Computed values

[optB86b-vdW] Zn2HgCd2Te5 (Cm), neutral zinc vacancy defect (VZn) (site 1 of 2), 30-atom cell, chemical potentials of the pure elements (remark: doubtful: it includes the strain energy of another functional's geometry): defect formation energy = 1.9 eV
[r²SCAN] Sn2Mg2CaBa (P-3m1): calculated band gap including spin-orbit coupling = 0.00 eV
[r²SCAN] CaOs2B2 (Fddd): formation energy per atom = -0.3 eV atom⁻¹
[r²SCAN shifted to the HSE06 gap] PuScBaO6 (P-31c): n⊥c (λ = 589 nm) = 2.22, refractive index for 589 nm light polarised parallel to the c-axis = 2.05
[r²SCAN with HSE06 band edges] Ga3AlP4 (I-42m), interstitial P, in the growth that favours it most: ΔEf(q = +1) with the Fermi energy at the VBM = 2.45 eV, ΔEf(q = 0) with the Fermi energy at the VBM = 3.57 eV, ΔEf(q = -1) with the Fermi energy at the VBM = 4.86 eV
[HSE06] Ba2BiInSe5 (Cmc21): unit-cell parameter a = 4.327 Å, cell length b = 19.29 Å, lattice constant c = 13.34 Å [experimental value: a = 4.328, b = 19.117, c = 13.181 Å (293 K, diffraction, on the paper's own axes)]
[r²SCAN+rVV10] bilayer with LaOCl on top of MoTe2: E_bind = 12.9 meV/Å^2, vdW gap width = 3.59 Å, interlayer dipole step = -0.0850 eV
[r²SCAN] RuMn3Sc2(001) surface (C2/m), Sc-terminated, with Ru beneath: vacuum work function = 3.5 eV
[r²SCAN] AuPt2MgO6 (Cmmm): platinum 5d occupation number per atom = 7.8, mean energy of the filled platinum 5d states measured from the Fermi level = -4.66 eV, gold 5d occupation number per atom = 8.8, mean energy of the filled gold 5d states measured from the Fermi level = -5.96 eV, oxygen 2p occupation number per atom = 5.0, mean energy of the filled oxygen 2p states measured from the Fermi level = -5.57 eV
[r²SCAN] Mo3W(210) surface (Fm-3m): vacuum work function = 4.2 eV
[r²SCAN] TiIrPd (Cmcm): volume-normalized absorption cross section of a small nanosphere in water (400–700 nm) = 7.4 μm²/μm³, volume-normalized absorption cross section of a small nanosphere in water (700–1350 nm) = 3.7 μm²/μm³
[HSE06] VRuP (P-62m): calculated bandgap = 0.0 eV
[r²SCAN] OsMg2CaH8 (P-3m1): formation energy per atom = -0.5 eV atom⁻¹
[r²SCAN+rVV10] SnSe on MoSeS: E_bind = 21.02 meV/Å^2, vdW gap width = 3.27 Å, interlayer dipole step = -0.222 eV
[r²SCAN] Ir4Si3As (Cmc2_1): current spin polarization (I_maj − I_min)/(I_maj + I_min) = 0.00 %, lowest intraband plasma frequency over all polarization directions = 1.64 eV, intraband plasma frequency maximised over crystal directions = 5.21 eV, ρλ product = 28.5 10⁻¹⁶ Ω m², resistivity times electron mean free path along the axis where the product is smallest = 12.9 10⁻¹⁶ Ω m², worst-axis ρλ product = 73.3 10⁻¹⁶ Ω m²
[r²SCAN] ReO3-type ScF3: G (polycrystalline average) = 43.8 GPa, E_iso = 115 GPa, Poisson's ratio (polycrystalline average) = 0.306, C11 = 258 GPa, C12 = 18.8 GPa, C13 = 18.8 GPa
[r²SCAN] Cu4MgSr2Ge3 (P-4m2): magnitude of CQ(Mg) = 4.68 MHz, Mg NQR frequency ν_NQR (highest line) = 1.40 MHz
[r²SCAN] CuLaF5 (C2/c): mh* along c = 7.4 m0, effective hole mass parallel to b = 11 m0
[r²SCAN+rVV10] half-Heusler RhThSb, at 300 kelvin: median phonon mean free path for heat conduction = 18 nm, v_median of heat-carrying phonons = 2.0 km/s, median phonon lifetime (heat-carrying modes) = 8.5 ps
[r²SCAN] 6H-Ru2InBa3O9(10-10) surface, terminated by a half-occupied layer of Ba2In2, with O beneath: surface energy per unit area = 0.9 J/m²
[SOGGA11-X] RbHO (Cmc2_1): calculated bandgap = 7.1 eV
[WC] ZnCu2AsS4 (I-42m) (remark: doubtful: it includes the strain energy of another functional's geometry): formation energy per atom = -0.3 eV atom⁻¹
[r²SCAN] Al2GaN3 (I4/mmm), +0.8% equibiaxial strain in (001): ε⊥ (normal to the (001) plane) = -0.672 %
[r²SCAN+rVV10 with HSE06 band edges] kermesite (Sb2OS2), substitutional tellurium on the antimony site (TeSb), Wyck. 2i, x/a = 0.04, y/b = 0.67, z/c = 0.13 (remark: further charges may be stable): number of unpaired electrons in the +1 charge state = 0.00, number of unpaired electrons in the 0 charge state = 1